Computed values

Formula; Space group; experiment; Method; Volume [Å³/atom]
Ba4Sr5Ca4; I4/m; -; DFT-r2SCAN; 55.1
CuPdZr2; No. 38; -; DFT-r2SCAN; 18.3
HgPbSrO2ICl; No. 8; -; DFT-r2SCAN; 24.9
InTlRb2Se4; No. 121; -; DFT-r2SCAN; 31.4
Al2O3; No. 26; Al2O3 (R-3c): volume = 8.53 Å³/atom (diffraction); DFT-r2SCAN; 11.8
In6AuPd5; No. 65; -; DFT-r2SCAN; 17.8
CsLa3SnTe3; P2/m; -; r²SCAN+rVV10; 38.6
Mo6CaSe8; No. 148; -; r²SCAN+rVV10; 20.7
Mn5Co6Sb; Immm; -; DFT-r2SCAN; 12.1
VNi2Al; Fm-3m; -; optB88-vdW; 12.1
ZnIr2Y3; No. 123; -; DFT-HSE06; 20.8
CuBiP2Se6; No. 148; CuBiP2Se6 (P-31c): volume = 24.57 Å³/atom (293 K, diffraction); r²SCAN+rVV10; 25.2